At the SOGGA11 level, Ga$_2$AlNAs$_2$ (space group No. 119) (pressurized to 2.5 GPa) (remark: without LO-TO splitting) shows a highest zone-center phonon frequency of 461 cm-1.
According to r2SCAN+SOC, molybdic oxide (space group No. 63) (remark: The undoped crystal's own electrons and holes change the coefficient by 10 μV/K or more up to 10¹⁸ per cm³ at 300 K, up to 10²⁰ at 600 K and up to 10²⁰ at 900 K, and the second set's often at heavier doping and lower temperature too. Those values, of which some even have their sign reversed, hang on the gap, and on giving electrons and holes the same relaxation time. r2SCAN usually makes a gap too narrow. HSE06 gives these bands a gap of 1.10 eV) has a undoped conductivity over relaxation time (a, 300 K) of 0.022 ×10¹⁸ per Ω m s, a undoped conductivity over relaxation time (a, 600 K) of 1.2 ×10¹⁸ per Ω m s, a undoped conductivity over relaxation time (a, 900 K) of 5.5 ×10¹⁸ per Ω m s, a undoped conductivity over relaxation time (b, 300 K) of 1.2e-05 ×10¹⁸ per Ω m s, a undoped conductivity over relaxation time (b, 600 K) of 0.00036 ×10¹⁸ per Ω m s and a undoped conductivity over relaxation time (b, 900 K) of 0.0011 ×10¹⁸ per Ω m s.
According to r2SCAN+D3, B3 beryllium telluride has a bulk modulus of 61 GPa. Experiment gives it a bulk modulus of 66.8 GPa (zinc blende (B3), powder, 300 K).
According to r²SCAN, SrCa$_2$F$_6$ (space group No. 139) has an elastic constant (C11) of 133 GPa, an elastic constant (C12) of 67.1 GPa, an elastic constant (C13) of 49.0 GPa, an elastic constant (C33) of 159 GPa, an elastic constant (C44) of 32.9 GPa and an elastic constant (C66) of 52.8 GPa.
According to r2SCAN+SOC, electrons in the conduction band of ZnMo$_2$O$_7$ (space group No. 4) (remark: The electrons are so heavy that they may hop rather than move in bands, which the calculation assumes) has a highest power factor over relaxation time (300 K) of 5.6 ×10¹⁰ W/(m K² s), a highest power factor over relaxation time (600 K) of 9.3 ×10¹⁰ W/(m K² s) and a highest power factor over relaxation time (900 K) of 10 ×10¹⁰ W/(m K² s).
According to r²SCAN, Mo (space group Fm-3m) has a density of 10.02 g/cm³, a mean distance to the nearest neighbour of 2.823 Å, a lattice constant a of 3.992 Å and a shortest distance from Mo to another atom of 2.823 Å. In experiments on Mo (Im-3m), the density is 10220 kg/m³ (>99% pure).
According to MACE-MPA-0 (a learned potential that was trained on PBE), at its own relaxed structure and not DFT's, full-Heusler Cu$_2$MnIn has a volume of 15.1 Å³/atom. Experiment gives it a volume of 15.02 Å³/atom (diffraction).
According to r²SCAN, Li$_2$CeO$_3$ (space group No. 65) has an energy above hull of 35 meV/atom, a cohesive energy of 5.42 eV/atom and a density of 4.45 g/cm³.